Computed values

According to DFT (r2SCAN), CdZr3C [Pm-3m] has an optical transmission window width above the lowest-energy plasmon of 0.05 eV, a spectral width of the hyperbolic region of 0.00 eV, a chroma in the L*a*b* color space of 7, a lightness index L* of 76, a CIELAB a* of 1 and a color coordinate b* of -7.
According to DFT (r2SCAN), InHgKO3 [P-1] has a density of 6.85 g/cm³, an energy relative to the most stable decomposition products of 3 meV atom⁻¹ and a cohesive energy per atom of 3.38 eV per atom.
At the DFT (PBE) level, iron diselenide (FeSe2) [Pnnm] (in the unit cell of FeTe2) shows a magnetic moment of 0.7 μB/atom.
At the DFT (r2SCAN) level, orthorhombic perovskite strontium zirconium trioxide [Pnma] shows an optical dielectric constant of 4.25, a lowest zone-centre optical mode frequency of 95 cm⁻¹, a highest phonon frequency at Γ with the non-analytical term correction of 787 cm⁻¹ and an average frequency of the IR-active modes of 165 cm⁻¹.
According to DFT (r2SCAN), AuFr2Br5 [P4/mmm] has a heat of formation of -1.1 eV per atom.
In experiments on Li2Se (Fm-3m) at ambient pressure, the volume is 18.05 Å³/atom (diffraction). According to PET-OMAD-S (machine-learned potential), antifluorite dilithium selenide [Fm-3m] (at p = 3 GPa) has a volume per atom of 16 A^3/atom.
At the DFT (r2SCAN) level, Ca2H2(CN2) [P-3m1] shows a r2SCAN electronic dielectric constant of 3.38.
At the DFT (r2SCAN) level, antiperovskite SnFe3N shows a magnetic moment of 1.3 μB/atom.
According to DFT (r2SCAN), K2S [Fm-3m] has a magnetic moment of 0.0 μB/atom.
At the DFT (r2SCAN) level, Y6PoO12 [R-3] shows a density of 5.86 g/cm³, an energy relative to the most stable decomposition products of -50 meV atom⁻¹ and a cohesive energy per atom of 6.50 eV per atom.
At the DFT (PBEsol) level, BiLi2Se2Br [R3m] shows a mean linear thermal expansion coefficient at 300 K (full QHA, PBEsol) of 21.0 ppm/°C, a PBEsol thermal expansion mode cancellation ratio −α_neg/α_pos at 300 K of 6 % and an adiabatic temperature rise per unit pressure at 300 K (PBEsol) of 10.9 K/GPa.
At the SevenNet-0 (machine-learned potential) level, Ti2NbC3 [P-3m1] shows a volume per atom of 11 A^3/atom.
According to PET-OMat-S (machine-learned potential), ordered Sc0.5In0.5N [P4/mmm] ((1+1) SL) has a bulk modulus K of 177 GPa.
According to r2SCAN+rVV10, Hg3Zn2Te5 [Imm2] has a heat of formation of -0.3 eV per atom.
According to rev-vdW-DF2, AlIBr2 [Cm] has a heat of formation of -0.9 eV per atom.
According to r2SCAN+U, VCoO4 [I4_1md] has a theoretical E_gap of 1.3 eV.